Cs3(B12H12)Br [R-3m], holes by r2SCAN with spin–orbit coupling => Seebeck coefficient at 300 K (doping 1e+18 per cm³) 713 μV/K, Seebeck coefficient at 300 K (doping 1e+19 per cm³) 515 μV/K, Seebeck coefficient at 300 K (doping 1e+20 per cm³) 317 μV/K, Seebeck coefficient at 300 K (doping 1e+21 per cm³) 125 μV/K
InGa3Te3Se [P3m1], +1.5% biaxial strain in the (0001) plane, other dimensions held by rVV10 => energy relative to the unstrained cell 3.282 meV/atom, mean in-plane stress, positive in tension 1.103 GPa
GdRu4B4 [I4_1/acd] by r2SCAN meta-GGA => shear modulus 116 GPa, Young's modulus 301 GPa, Poisson ratio 0.30, density 9.60 g/cm³, hydrostatic bulk modulus 255 GPa, universal anisotropy index 0.08
ordered TiGe0.5Si0.5 [P2_1/m] by r2SCAN meta-GGA => nearest neighbours (Si–Si) 2.40 Å, nearest neighbours (Ge–Ge) 2.55 Å, nearest neighbours (Ti–Ge) 2.56 Å, nearest neighbours (Ti–Si) 2.56 Å
MoO3-II [P2_1/m], Bi replacing Mo, 25% Bi doping by DSH => calculated widest gap near the Fermi level 3.493 eV, calculated gap between filled and empty levels 3.493 eV, net spin moment of the cell 1 μB; vs expt.: undoped MoO3 (Pnma): band gap = 2.9 eV
chalcopyrite CdSnP2 [I-42d], electrons by PBEsol on HSE06 bands => conductivity mass at 300 K (a) 0.10 m_e, conductivity mass at 300 K (c) 0.091 m_e
AuInO2 [R-3m], T/K = 600 by r2SCAN meta-GGA => cubic forces at classical thermal displacements percent of harmonic 27, four phonon percent of heat carrying phonons scattering 23, tunnelling percent of conductivity 1
BaZn2O3 [Immm] by r2SCAN meta-GGA => density 6.59 g/cm³, energy above competing phases 23 meV/atom, cohesive energy 4.28 eV/atom
MnNb2Te4 [C2/m] by r2SCAN meta-GGA => formation energy -0.6 eV per atom
Hf2Ir5Pt [Pbam], neutral Ir vacancy (site 3 of 3), 32 atoms per supercell by DFT (PBEsol) => density of states within about 0.4 eV of the Fermi level 0.670 states/eV per atom
VCl3 [P-1] by r2SCAN+U+rVV10 => shear modulus 12.6 GPa, Young's modulus 31.4 GPa, Poisson ratio 0.25, density 2.83 g/cm³, hydrostatic bulk modulus 18.2 GPa, universal anisotropy index 2.6; vs expt.: VCl3 (R-3): density = 2.87 g/cm³ (X-ray density)
BiInO3 [R3c] by r2SCAN meta-GGA => strongest Raman line 141 cm-1, strongest Raman line percent of area 24, strongest Raman line efficiency 750 ×10⁻⁹ per cm per sr, total Raman efficiency 3100 ×10⁻⁹ per cm per sr, mean electronic permittivity 5.33
Sr2PdZnN [P2_1/m] by r2SCAN meta-GGA => volume 22 Å³ per atom
SrSnO3 [Cmcm] by r2SCAN meta-GGA => calculated band gap 3.1 eV; vs expt.: SrSnO3 (Pnma): band gap = 4.1 eV
FeHfF6 [Immm] by GW (G0W0@r2SCAN) => calculated band gap 5.3 eV
Nd2Te3 [Pnma], at 600 K by r2SCAN+rVV10 => lattice thermal conductivity (a) 0.99 W/(m K), lattice thermal conductivity (b) 1.3 W/(m K), lattice thermal conductivity (c) 0.82 W/(m K)
CsCO2N5 [C2/c] by r2SCAN meta-GGA => elastic constant (C44) 6.3 GPa, elastic constant (C55) 7.9 GPa, elastic constant (C66) 12.5 GPa, elastic constant (C15) -1.7 GPa, elastic constant (C25) 4.7 GPa, elastic constant (C35) -2.3 GPa
Y5Rh4Au [P4/mmm] by r2SCAN meta-GGA => wavelength (dip in reflectance) 490 nm, reflectance (dip in reflectance) 33 %
C10H26IKN2O6 [P-1] by r2SCAN+rVV10 => field gradient Vzz (K) 1.15 ×10²¹ V/m², field gradient's asymmetry (K) 0.35, quadrupole coupling size (K) 1.68 MHz, highest NQR line (K) 0.858 MHz, field gradient Vzz (N) -0.22 ×10²¹ V/m², field gradient's asymmetry (N) 0.51
CaNiZn4 [Pmma] by r2SCAN meta-GGA => bulk modulus 68 GPa
Cr3GaC [Pm-3m] by r2SCAN meta-GGA => nearest neighbours (Cr–C) 1.98 Å, nearest neighbours (Cr–Ga) 2.79 Å
B31 NiSi, uniaxial strain ∥ [100]: +2%, transverse dimensions constant by r2SCAN meta-GGA (remark: without LO-TO splitting) => highest zone-center phonon 404 cm⁻¹; vs expt.: NiSi (Pnma): highest zone-centre phonon = 398 cm⁻¹ (film, Raman scattering at room temperature)
Nb2FePd9 [P4/mmm] by r2SCAN meta-GGA => formation energy -0.3 eV per atom
Sn5Pb4Si3 [P3m1] by r2SCAN meta-GGA => density of states within about 0.4 eV of the Fermi level 0.195 states/eV per atom